Computed values

* tetragonal Sc1 Sn2 Zr5 [No. 139]: PBEsol, quasi-harmonic to first order direction-averaged linear CTE at 300 K from PBEsol 9.3 ppm/K, average αL (PBEsol, 300–1000 K) 9.8 ppm/K, average Grüneisen parameter at 300 K (PBEsol) 1.48, αV BT (300 K, PBEsol) 2.83 MPa/K
* trigonal Ge1 Ta1 V1 [No. 156]: PBEsol compression modulus 167 GPa
* C54 TiSi2 [Fddd]: r2SCAN volume 14.0 Å3/atom; vs observed: volume = 14.14 Å³/atom (diffraction)
* TaVC2 [P-6m2]: MS2 calculated energy band gap 0.00 eV
* TiMoC [R3m]: MACE-MPA-0 (machine-learned potential) volume 12.5 Å3/atom
* rhombohedral Co5 Fe4 Ga1 [No. 166]: r2SCAN ρ_calc 8.51 g/cm³, E_compound − E_competing phases -4 meV/atom, cohesive energy 4.75 eV per atom, Fermi-level density of states 0.17 per eV per atom
* tetragonal Ga2 In1 P3 [No. 119]: PET-OMat-S (machine-learned potential) lattice thermal conductivity at 300 K, averaged over x, y and z 43.91 W/(m·K), κph(300 K) perpendicular to the c axis 49.66 W/(m·K), average κL at 300 K (isotopically pure) 45.66 W/(m·K)
* monoclinic B2 O6 Rb1 V1 [No. 9]: LDA maximum longitudinal piezoelectric constant e33 0.56 C/m2, d33,max 26.3 pC/N, highest longitudinal piezoelectric g constant 367.9 mV m/N, highest piezoelectric charge constant in shear 29.1 pC/N, hydrostatic piezoelectric coefficient dh 11.4 pC/N, max. k_t² 12.4 %
* tetragonal Ga1 Nb1 Zn2 [No. 123]: r2SCAN E_f -0.31 eV per atom
* cubic Co1 Sc1 Te1 [No. 216]: r2SCAN+rVV10 ρ_calc 7.13 g/cm³, cohesive energy 4.70 eV per atom
* hexagonal Be2 Os1 [No. 194]: PBE ρ_calc 11.89 g/cm³, E_compound − E_competing phases 1 meV/atom, cohesive energy 5.55 eV per atom, Fermi-level density of states 0.62 per eV per atom
* hexagonal Ge1 Li1 Y1 [No. 189]: r2SCAN minimum plasma energy ħω_p over all directions 0.44 eV, max. eigenvalue of the ωp tensor 0.97 eV, RMS Fermi velocity vF,rms 3.24 10⁵ m/s, ρλ product 423.9 10⁻¹⁶ Ω m², resistivity × electron MFP, best axis 230.9 10⁻¹⁶ Ω m², ρ0λ along the worst transport axis 728.1 10⁻¹⁶ Ω m²
* monoclinic Co1 In7 Ni14 [No. 8]: r2SCAN volume 13.8 Å3/atom
* rhombohedral Co1 Fe2 Pd1 [No. 166]: r2SCAN net spin moment 2.10 μB per atom
* zinc-blende CdTe [F-43m], -0.5% biaxial strain in the (110) plane: HSE06 calculated minimum vertical band gap 1.325 eV; vs observed: unstrained CdTe (F-43m): band gap = 1.5 eV (bulk)
* orthorhombic Cl4 Mg5 Na4 Se5 [No. 59]: r2SCAN ρ_calc 3.28 g/cm³, E_compound − E_competing phases 26 meV/atom, cohesive energy 3.43 eV per atom
* 15R-SiC: PBEsol volume 10.4 Å3/atom; vs observed: SiC (P3m1): volume = 10.35 Å³/atom (diffraction)
* hexagonal LaCl3, -1.5% (0001) biaxial strain: PBEsol lowest q = 0 optical phonon frequency ν_opt (minus sign if imaginary) 83.36 1/cm, lattice thermal conductivity at 300 K, averaged over x, y and z 2.605 W/(m·K), κph(300 K) perpendicular to the c axis 2.119 W/(m·K), phonon thermal conductivity along the c-axis at 300 K 3.576 W/(m·K), average κL at 300 K (isotopically pure) 2.627 W/(m·K)
* Li2MgH4 [Pbam]: r2SCAN r2SCAN electronic dielectric constant 3.49
* monoclinic I1 O3 Rb1 [No. 9]: at 0 K, r2SCAN max. clamped EO coefficient rij 9.41 pm/V, clamped n³r along the optimal direction 47.2 pm/V, maximum clamped EO figure of merit n³r/εr (εr in the field direction) 8.46 pm/V
* tetragonal F3 Mn1 [No. 88]: a test of r2SCAN+U's magnetic order (no splitting calculated) HSE06 mean altermagnetic band splitting 0.000 eV
* HfTe [P-6m2]: r2SCAN ρ_calc 10.84 g/cm³, E_compound − E_competing phases 42 meV/atom, cohesive energy 5.08 eV per atom, Fermi-level density of states 0.09 per eV per atom
* tetragonal Li2 Mn1 P2 Rh1 [No. 129]: r2SCAN ρ_calc 4.20 g/cm³, cohesive energy 3.88 eV per atom, Fermi-level density of states 0.436 per eV per atom
* trigonal Mg1 S1 Se1 Zn1 [No. 156], P = 6 GPa: PET-MAD-S 1.6+D3(BJ) (machine-learned potential) volume 20.6 Å3/atom
* hexagonal Lu1 Ni1 Pb1 [No. 189]: PBEsol volume 19.4 Å3/atom
* CuAg3I4 [P-43m]: HSE06 calculated energy band gap 2.45 eV
* tetragonal Al2 As2 In1 Sb1 [No. 119]: PBEsol (remark: doubtful) ⟨ε∞⟩ 12.72, lattice thermal conductivity at 300 K, averaged over x, y and z 19.89 W/(m·K), κph(300 K) perpendicular to the c axis 22.51 W/(m·K), phonon thermal conductivity along the c-axis at 300 K 14.66 W/(m·K), average κL at 300 K (isotopically pure) 20.04 W/(m·K), isotropically averaged refractive index n(λ → ∞) 3.567
* monoclinic Co4 Mn4 P3 Si1 [No. 6]: r2SCAN ρ_calc 6.96 g/cm³, E_compound − E_competing phases 4 meV/atom, cohesive energy 4.48 eV per atom, Fermi-level density of states 0.37 per eV per atom
* TlSbTe2 [P-1]: r2SCAN+rVV10 compression modulus 22 GPa
* tetragonal Ba1 Ca2 Sb2 [No. 139]: r2SCAN+rVV10 volume 36.6 Å3/atom
* hexagonal B1 N1 [No. 187], (0001) biaxial strain, ε∥ = -4.5%, ε⊥ = 0: rev-vdW-DF2 effective mass of electrons 0.73 mₑ
* rhombohedral Ag1 Bi2 Mg1 O6 [No. 146]: r2SCAN (remark: the magnetic order is undecided) site magnetic moment (max.) 0.13 μ_B, saturation magnetisation μ_0M_s 0.07 T, magnitude of the spin polarisation P at the Fermi energy 72 %, energetic preference for ferromagnetism over the lowest-lying alternative ordering 4 meV per magnetic atom